Simulation summary

formula	symmetry	system	method	remark	result	experiment
BaCaTi2O6	No. 38	-	r2SCAN+rVV10	-	shear modulus 62 GPa; Young's modulus 156 GPa	-
F-43m CuBr(100) on P-4m2 AlGaAs2(001) [zincblende (100)], fit 4	-	-	r2SCAN+rVV10	-	shortest distance across 2.28 Å	-
Fe3Pd8(111)	No. 65	-	r²SCAN	-	surface energy 1.86 J/m²	-
La2CuGaAl6	No. 99	-	r²SCAN	-	reflectance (450 nm) 56 %; reflectance (550 nm) 60 %; reflectance (633 nm) 61 %; reflectance (650 nm) 61 %	-
Zr2Nb2C3	C2/m	-	r²SCAN	-	density 6.95 g/cm³; energy above competing phases -7 meV/atom; cohesive energy 7.56 eV/atom; states at Fermi level 0.30 per eV per atom	-
C6H14Cl4CoN2	No. 14	-	HSE06+D3	-	volume 10.8 Å³ per atom	volume = 10.79 Å³/atom (120 K, diffraction)
Cs3RbPd2Se4	C2	-	PBEsol	-	computed band gap 0.84 eV	-
Bi3SeBr7	P3m1	(0001) surface	r²SCAN	-	surface energy 0.02 J/m²	-
Cr2RhN	R3m	-	r²SCAN	-	nearest neighbours (Cr–N) 2.00 Å; nearest neighbours (Cr–Rh) 2.65 Å	-
Sr3La2Pt4Zn2	No. 164	-	r2SCAN+rVV10	-	unscreened plasma energy of free electrons 2.81 eV; least unscreened plasma energy over polarisations 2.17 eV; lowest plasmon 10.70 eV; plasmonic quality −ε1/ε2 at 633 nm 0.33; sunlight absorbed by an opaque piece 44 %; daylight through a 10 nm film 39 %	-
Tl2NpI4Br2	No. 12	-	r2SCAN+rVV10	-	sizes of spin moments (with spin-orbit coupling, Np) 2.86 μB	-
Er2Mg2Ru	I4/mmm	-	r²SCAN	-	field gradient Vzz (Mg) 0.03 ×10²¹ V/m²; field gradient Vzz (Ru) 5.83 ×10²¹ V/m²; field gradient's asymmetry (Ru) 0.00; quadrupole coupling size (Ru) 64.9 MHz; highest NQR line (Ru) 19.5 MHz	-
ZrTe (zirconium monotelluride)	-	chlorine dopant on a tellurium site (Cl_Te) in a sheet, 1 out of 18	r²SCAN	doubtful	substitution energy 0.12 eV	-
SrAg2ZnGa	Imm2	-	r²SCAN	-	plasma frequency 5.42 eV; rms Fermi velocity 7.98 ×10⁵ m/s; resistivity times mean free path 14.0 ×10⁻¹⁶ Ω m²; lowest plasma frequency 4.29 eV; highest plasma frequency 5.99 eV; resistivity times mean free path along best axis 11.4 ×10⁻¹⁶ Ω m²	-
MgCdTeSe	P4/mmm	1 + 1 superlattice	PET-OMAD-S (machine-learned potential)	-	formation energy -0.65 eV per atom	-
Li9BiSb2	Immm	+1.5% biaxial strain in the (001) plane	LDA	-	hole mass (harmonic mean over directions) 0.265 m_e	-
Fm-3m TiN(100) on Cmcm CrB(010)	-	-	r2SCAN+rVV10	-	work of separation 5.80 J/m²; shortest distance across 1.98 Å; contact potential -1.44 eV	-
Ba2GdInSe5	No. 36	at 600 kelvin	r2SCAN+rVV10	-	frequency below which heat is carried in 100 nm grains (50%) 41 cm-1; frequency below which heat is carried in 100 nm grains (90%) 93 cm-1	-
Sr3Ta6Si4O26	No. 189	-	r2SCANh	-	computed least direct gap 4.57 eV; density 5.94 g/cm³; energy above competing phases 3 meV/atom	-
LaAg6Al2	P4/mmm	-	r²SCAN	-	states at the Fermi level 0.39 per eV per atom	-
Cs2WS4 (cesium tetrathiotungstate)	No. 62	-	r2SCAN and r2SCAN+rVV10	-	highest polar longitudinal frequency 494 cm-1	-
ZrF4 (zirconium fluoride)	No. 14	aluminum dopant on a zirconium site (Al_Zr)	r2SCAN with HSE06 band edges	further charges may be stable	transition level above valence band (0/-1) 2.41 eV; transition level below conduction band (0/-1) 5.43 eV	-
CuPO3	No. 62	-	r2SCAN+rVV10	-	volume 13.1 Å³ per atom	-
ZrPd6Sb	P4/mmm	-	PET-OMAD-S (machine-learned potential)	-	lowest optical phonon at the zone centre (negative if imaginary) 78.40 cm⁻¹	-
BaBi6O4(PO4)4(010)	No. 2	top layer a half-occupied layer of O, then a half-occupied layer of O, P, a half-occupied layer of O and O	r²SCAN	-	outer atoms move out from slab middle (O) -0.37 Å	-
half-Heusler TiNiSb	-	-	vdW-DF-cx	-	volume 17.0 Å³ per atom	volume = 16.87 Å³/atom (diffraction)
Al0.3125In0.6875As/In0.4375Al0.5625As0.375P0.625 interface grown on AlP0.4375Sb0.5625(001)	-	-	HSE06+SOC	-	hole barrier from the first layer into the second 0.367 eV; computed first layer's gap 1.011 eV; computed second layer's gap 1.791 eV	-
K4SnO4 (potassium orthostannate)	No. 2	119Sn Mössbauer spectrum	r²SCAN	-	isomer shift against CaSnO3 or SnO2 (Sn) 0.64 mm/s; quadrupole splitting (Sn) 0.32 mm/s; field gradient Vzz (Sn) -3.63 ×10²¹ V/m²; field gradient's asymmetry (Sn) 0.54	-
TiVPbC	P-3m1	-	PBEsol with the coupling to phonons	-	Sommerfeld coefficient γ 7.08 mJ/(mol K²)	-
monoclinic lithium metazirconate	-	electrons in the conduction band	r2SCAN+SOC	-	highest power factor over relaxation time (300 K) 9.0 ×10¹⁰ W/(m K² s); highest power factor over relaxation time (600 K) 26 ×10¹⁰ W/(m K² s); highest power factor over relaxation time (900 K) 44 ×10¹⁰ W/(m K² s)	-
Li2CuNiF6	No. 14	-	r2SCAN+U	-	electron density of states mass 15 m_e; effective density of conduction states at 300 K 1.5e+21 per cm³; distance to the next conduction band of its spin 2.59 eV; hole density of states mass 26 m_e; effective density of valence states at 300 K 3.4e+21 per cm³; distance to the next valence band of its spin 0.52 eV	-
Nb4MnRu5	No. 12	-	r²SCAN	-	nearest neighbours (Nb–Ru) 2.58 Å; nearest neighbours (Mn–Ru) 2.67 Å; nearest neighbours (Nb–Mn) 2.67 Å	-